At the r2SCAN meta-GGA level, monoclinic ordered NiSi$_{0.25}$Ge$_{0.75}$ (#6) shows a volume of 12.9 Å^3/atom.
According to r²SCAN+U, tetragonal Mn$_{3}$O$_{2}$F$_{4}$ (#136) has a volume of 11.8 Å^3/atom.
At the PET-OMAD-S+D3(BJ) (machine-learned potential) level, monoclinic Rb$_{2}$AuCuSe$_{2}$ (#12) shows a volume of 30.6 Å^3/atom.
At the r2SCAN meta-GGA level, monoclinic Rb$_{2}$NaZn$_{2}$H$_{5}$C$_{4}$O$_{14}$ (#14) shows a volume of 11.1 Å^3/atom. As measured, it has a volume of 11.19 Å³/atom (diffraction).
According to r2SCAN meta-GGA, trigonal NaTl$_{3}$Cr$_{2}$O$_{8}$ (#164) has a volume of 16.4 Å^3/atom.
At the r2SCAN meta-GGA level, monoclinic La$_{2}$Au$_{2}$In$_{3}$ (#12) shows a volume of 25.4 Å^3/atom.
According to r2SCAN meta-GGA, orthorhombic CaY$_{3}$Au$_{2}$ (#26) has a volume of 26.9 Å^3/atom.
According to r2SCAN meta-GGA, Zr5Pb3O (P63/mcm) has a volume of 20.5 Å^3/atom.
According to r²SCAN+rVV10, monoclinic indium oxide fluoride (InOF) (#14) has a volume of 13.5 Å^3/atom. When InOF (Fddd) is measured, the volume is 12.48 Å³/atom (diffraction).
At the r2SCAN meta-GGA level, Cu3NbO4 (P2/c) shows a volume of 12.8 Å^3/atom.
According to r2SCAN meta-GGA, tetragonal Hf$_{4}$NiCu (#123) has a volume of 18.1 Å^3/atom.
At the r2SCAN meta-GGA level, rhombohedral Sc$_{2}$SbTe (#166) shows a volume of 25.6 Å^3/atom.
According to r2SCAN meta-GGA, orthorhombic Zr$_{4}$Al$_{3}$Ge (#25) has a volume of 19.7 Å^3/atom.
According to r2SCAN meta-GGA, rhombohedral Pd$_{4}$Al$_{3}$ (#148) has a volume of 14.3 Å^3/atom.
At the r2SCAN meta-GGA level, monoclinic Hf$_{5}$N$_{2}$ (#15) shows a volume of 16.5 Å^3/atom.
According to r2SCAN meta-GGA, Cd2Si2PSb2As (C2) has a volume of 26.3 Å^3/atom.
According to r2SCAN meta-GGA, tetragonal ordered Hf$_{0.5}$Ti$_{0.5}$Fe (#123) has a volume of 14.0 Å^3/atom.
According to GFN1-xTB (tight binding), monoclinic Ti$_{8}$C$_{2}$N$_{3}$ (#12) has a volume of 11.5 Å^3/atom.
At the r2SCAN meta-GGA level, triclinic ZnSnGePAs (#1) ((001) plane strained biaxially by -1%) shows a volume of 21.6 Å^3/atom.
According to r²SCAN+U, rhombohedral LuCuO$_{2}$ (#166) has a volume of 14.5 Å^3/atom.
At the r2SCAN meta-GGA level, hexacelsian (barium aluminum silicate) (#147) shows a volume of 14.6 Å^3/atom. Experiment gives BaAl2Si2O8 (P21/c) a volume of 14.35 Å³/atom (diffraction).
According to r2SCAN meta-GGA, ε-Hf$_{3}$N$_{2}$ has a volume of 13.8 Å^3/atom.
According to r2SCAN meta-GGA, Ni2RhCu (Pmmm) has a volume of 11.7 Å^3/atom.
At the r2SCAN meta-GGA level, Ca3AgGa2 (Cmmm) shows a volume of 24.5 Å^3/atom.
At the DFT-LDA level, cubic La$_{4}$O (#221) ((110) plane strained biaxially by -2.4%) shows a volume of 26.0 Å^3/atom.
At the r2SCAN meta-GGA level, orthorhombic Lu$_{3}$Cu$_{4}$Si$_{4}$ (#71) shows a volume of 15.8 Å^3/atom.
According to r²SCAN+rVV10, triclinic RbSnSeS$_{2}$ (#2) has a volume of 29.1 Å^3/atom.
At the HSE06 hybrid DFT level, rhombohedral sodium indate (NaInO$_{2}$) (#166) shows a volume of 12.4 Å^3/atom.
According to r²SCAN+rVV10, C4H6N2O6 (P-1) has a volume of 8.6 Å^3/atom. Experiment gives C4H6N2O6 (P-1) a volume of 9.17 Å³/atom (150 K, diffraction).
According to HISS+SOC, orthorhombic La$_{4}$PtCu$_{3}$ (#25) has a volume of 26.0 Å^3/atom.
At the r2SCAN meta-GGA level, cubic double perovskite strontium zinc tungstate shows a volume of 12.6 Å^3/atom. Measurements on it find a volume of 12.59 Å³/atom (diffraction).
According to r2SCAN meta-GGA, rhombohedral Ba$_{7}$Sc(BO$_{3}$)$_{6}$ (#148) has a volume of 15.0 Å^3/atom.